DFT results

Within PET-OMat, quasi-harmonic to first order, at constant pressure (on a structure that the potential relaxed and DFT didn't), tetragonal iron(III) phosphate (FePO<sub>4</sub>) [No. 82] is found to have a heat capacity at constant pressure at 300 K by a learned potential of 100.8 J/(mol K).
Within r²SCAN, quasi-harmonic to first order, at constant pressure, with the electrons' part, if any, orthorhombic La<sub>3</sub>Au<sub>4</sub>Si<sub>4</sub> [No. 71] is found to have a heat capacity at constant pressure at 300 K by r2SCAN of 267 J/(mol K).
tetragonal GaYN<sub>2</sub> [No. 115] was studied in PBEsol, where its lowest optical phonon at the zone centre (negative if imaginary) equals 161.3 cm⁻¹, its mean electronic relative permittivity equals 7.190, its mean linear thermal expansion coefficient at 300 K equals 4.049 10⁻⁶/K, its mean Grüneisen parameter at 300 K equals 0.737, its heat capacity at constant pressure at 300 K equals 78.80 J/(mol K) and its entropy at 298.15 K equals 84.12 J/(mol K).
trigonal LiCu<sub>2</sub>Zn<sub>2</sub>Ga [No. 164] was studied in PBEsol, quasi-harmonic to first order, at constant pressure, with the electrons' part, if any, where its heat capacity at constant pressure at 300 K by PBEsol equals 144.6 J/(mol K).
tetragonal Mg<sub>5</sub>TlGa<sub>2</sub> [No. 140] was studied in PBEsol, quasi-harmonic to first order, at constant pressure, with the electrons' part, if any, where its heat capacity at constant pressure at 300 K by PBEsol equals 199.2 J/(mol K).
ZnHgTe2 [P-4m2] was studied in PBE, where its mean linear thermal expansion coefficient at 300 K equals 10.26 10⁻⁶/K, its mean Grüneisen parameter at 300 K equals 0.961, its heat capacity at constant pressure at 300 K equals 98.40 J/(mol K) and its entropy at 298.15 K equals 193.96 J/(mol K).
orthorhombic TaRhGe [No. 62] (element: Ge) was studied in PBEsol, harmonic, at constant volume, where its harmonic heat capacity at 298 K by PBEsol equals 69.9 J/(mol K).
tetragonal ScAu<sub>2</sub> [No. 139] (element: Au) was studied in PBEsol, harmonic, at constant volume, where its harmonic heat capacity at 298 K by PBEsol equals 71.7 J/(mol K).
rhombohedral WTeO<sub>6</sub> [No. 148] (element: Te) was studied in a learned potential, harmonic, at constant volume, on a structure that the potential relaxed and DFT didn't, where its harmonic heat capacity at 298 K by a learned potential equals 142.4 J/(mol K).
Ni2In-type dimagnesium stannide (Mg2Sn) was studied in PBEsol, where its lowest optical phonon at the zone centre (negative if imaginary) equals 30.77 cm⁻¹, its mean linear thermal expansion coefficient at 300 K equals 28.29 10⁻⁶/K, its mean Grüneisen parameter at 300 K equals 2.227, its heat capacity at constant pressure at 300 K equals 76.44 J/(mol K) and its entropy at 298.15 K equals 120.33 J/(mol K). In experiments on Mg2Sn (Fm-3m), the linear thermal expansion coefficient is 16 10⁻⁶/K (300 K), the Grüneisen parameter is 1.27 (high-temperature value, thermal expansion), the heat capacity is 72.5 J/(mol K) (300 K) and the standard entropy is 101.5 J/(mol K) (298 K).
antifluorite lithium sulphide (Li2S) [No. 225] (at p = 15 GPa) was studied in PBEsol, where its lowest optical phonon at the zone centre (negative if imaginary) equals 483.4 cm⁻¹, its mean linear thermal expansion coefficient at 300 K equals 8.337 10⁻⁶/K, its mean Grüneisen parameter at 300 K equals 0.935, its heat capacity at constant pressure at 300 K equals 55.23 J/(mol K) and its entropy at 298.15 K equals 44.88 J/(mol K). When Li2S (cubic, Fm-3m) at ambient pressure is measured, the standard entropy is 63 J/(mol K).
Within PET-OMAD-S (machine-learned potential), scheelite-type lead(II) molybdate (PbMoO4) is found to have a lowest optical phonon at the zone centre (negative if imaginary) of 63.04 cm⁻¹, a mean linear thermal expansion coefficient at 300 K of 16.37 10⁻⁶/K, a mean Grüneisen parameter at 300 K of 1.516, a heat capacity at constant pressure at 300 K of 121.50 J/(mol K) and an entropy at 298.15 K of 162.90 J/(mol K). In the lab, PbMoO4 (I41/a) shows a linear thermal expansion coefficient of 18.7 10⁻⁶/K (powder, 298 to 1173 K, high-temperature X-ray diffraction), a Grüneisen parameter of 1.393 (298 K, Hill average from single-crystal elastic constants, ultrasonic pulse), a heat capacity of 119.7 J/(mol K) (298.15 K, evaluated compilation) and a standard entropy of 166.1 J/(mol K) (wulfenite, 298.15 K).